DFT results

1. Rb₃NaV₂Br₉ [C2/m]: HSE calculated bandgap 0.83 eV
2. C₅H₇N₁₁O₆ [P-1]: r2SCAN + SOC spin splitting ΔE_VB 0.00 meV, spin-splitting coefficient α_VB 0.00 eV Å, CB spin splitting 0.00 meV, conduction-band spin-splitting coefficient α 0.00 eV Å
3. diamond cubic Si [Fd-3m], N on Si's site next to interstitial N: HSE E_bind (isolated defects minus complex) for (N_Si–Nᵢ)[0] from N_Si[0] + Nᵢ[0] 2.30 eV
4. YbSe2 [P4/nmm]: r²SCAN crystal density 8.06 g/cc, energy above the convex hull of competing phases 40 meV/atom, cohesive energy per atom 3.93 eV per atom, N(E_F) 1.48 per eV per atom
5. Na₅WO₄N [Cmc2₁]: r²SCAN phonon frequency ω of the mode with the highest Raman intensity 931 cm^-1, integrated intensity of the strongest Raman line as a percentage of the total 54, absolute Raman scattering efficiency of the strongest line 130 ×10⁻⁹ per cm per sr, total Raman scattering efficiency 250 ×10⁻⁹ per cm per sr, isotropic average of the electronic dielectric tensor 3.00
6. A15 Mo₃Al, (111) in-plane biaxial strain of +0.75%: r²SCAN (remark: doubtful: the average over energy may be far from the value at the Fermi level itself, and can even change the other way) D(E) averaged from about 0.2 eV below to about 0.2 eV above E_F 0.452 states/eV per atom
7. Fm-3m MgS(100) on Fm-3m SrO(100): r2SCAN+rVV10 with HSE06 band edges valence band offset (MgS relative to SrO) 1.93 eV, conduction band offset (MgS relative to SrO) 0.992 eV
8. digallium pentatelluride (Ga₂Te₅) [Cmc2₁]: r2SCAN+rVV10 calculated bandgap 0.93 eV; vs measured: Ga2Te5 (I4/m): smallest direct gap = 1.36 eV (film, optical absorption corrected for scattering)
9. alpha-germanium(II) telluride [R3m], arsenic-on-tellurium substitution (As_Te): r2SCAN+rVV10 with HSE06 band edges (-1/0) charge transition level above the VBM 0.00 eV, (-1/0) charge transition level below the CBM 0.72 eV
10. SrCoNb2N4 [Cmcm]: r²SCAN Co 3d PDOS per atom integrated over occupied states 7.5, centroid of the occupied Co 3d PDOS (E_F = 0) -3.05 eV, Nb 4d PDOS per atom integrated over occupied states 3.2, centroid of the occupied Nb 4d PDOS (E_F = 0) -4.49 eV, N 2p PDOS per atom integrated over occupied states 4.2, centroid of the occupied N 2p PDOS (E_F = 0) -4.75 eV
11. AgBSe2 [C2/m]: r2SCAN+rVV10 average net Bader charge per Ag atom 0.36 e, average net Bader charge per B atom 0.91 e, average net Bader charge per Se atom -0.63 e
12. ordered W₀.₅Mo₀.₅S₂ [P-6m2], neutral vacant tungsten site (Va_W), W-rich regime: r2SCAN+rVV10 E_f 6.75 eV